| Formula | Symmetry | Method | Formation energy [eV/atom] | expt. |
|---|---|---|---|---|
| Heusler Ni₂TiGa | No. 225 | optB86b-vdW | -0.56 | formation enthalpy = -170 kJ/mol (by high-temperature direct reaction calorimetry) |